Computed values

formula; symmetry; case; method; remark; mean atomic volume [Å³/atom]; measured
Ca2SnO2Se2; C2/m; -; r2SCAN; -; 19.6; -
rhombohedral NaSrPaZrO₆; R3; -; r2SCAN; -; 15.3; -
hexagonal ZnO; P6₃mc; -; PBEsol; -; 11.8; -
hexagonal LaCuGe; P6̄m2; -; PBEsol+SOC; -; 21.2; -
Na2Nb2O5Cl2; I4/mmm; -; r2SCAN; -; 15.9; -
tetragonal Fe₆NiPt; P4/mmm; -; r2SCAN; -; 12.3; -
SrAgIrGe2; I-4m2; -; r2SCAN; -; 20.1; -
Y2GaAl; P4/mmm; -; MS1; -; 23.1; -
tetragonal Lu₃BiO₄Br₄; I4mm; -; SevenNet-l3i5+D3(BJ) (machine-learned potential); -; 20.1; -
C6H6IN; P32; -; r2SCAN+rVV10; -; 11.4; volume = 11.92 Å³/atom (100 K, diffraction)
rhombohedral BaPdAgZn; R3m; -; PBEsol; -; 23.9; -
tetragonal Na₂Ti₂Sb₂O; I4/mmm; -; PBE0; -; 20.8; volume = 20.40 Å³/atom (diffraction)
rhombohedral HfTaCr₂C₄; R3̄m; -; r2SCAN; doubtful; 10.5; -
MnPt; P4/mmm; -; OFR2; -; 14.2; volume = 14.66 Å³/atom (diffraction)
NiSbTe; P21/c; -; r2SCAN; -; 22.0; -
rhombohedral MgPdO₃; R3c; -; r2SCAN; -; 10.3; -
orthorhombic V₆WRu₅; Cmmm; -; r2SCAN; -; 13.6; -
delafossite CuInO₂; R3̄m; -; r2SCAN; -; 13.7; volume = 13.60 Å³/atom (diffraction)
Cd2N; Pbcn; -; HSE03; -; 17.1; -
monoclinic BiSbTe₃; P2₁/m; -; r2SCAN+rVV10; -; 34.0; -
tetragonal ScIr₂In; P4/mmm; -; r2SCAN; -; 16.5; -
trigonal Sr₂Ag₂PBi; P3m1; -; PET-MAD-S 1.6 (machine-learned potential); -; 26.8; -
orthorhombic Ca₂LaAgSe₄; Cmmm; -; PBEsol; -; 25.4; -
Ca4As2S; I4/mmm; -; HSE06; -; 28.4; -
monoclinic KNaAgP; P2₁/m; -; r2SCAN+rVV10; -; 24.4; -
hexagonal RbYTe₂; P6₃/mmc; -; r2SCAN; -; 37.6; -
rhombohedral RaPb₂(CO₃)₂F₂; R3̄m; -; r2SCAN+rVV10; -; 14.0; -
TaNbTe4; P3m1; 2 + 2 superlattice; r2SCAN+D3(BJ); -; 26.8; -
monoclinic CrNbSe₄S; P2₁/m; -; r2SCAN+rVV10; -; 21.0; -
hexagonal SrAl₅; P6/mmm; -; r2SCAN; -; 20.7; -
SnPb2Si; R3m; -; r2SCAN; -; 34.2; -
trigonal NaScCdF₆; P3; -; r2SCAN; -; 11.0; -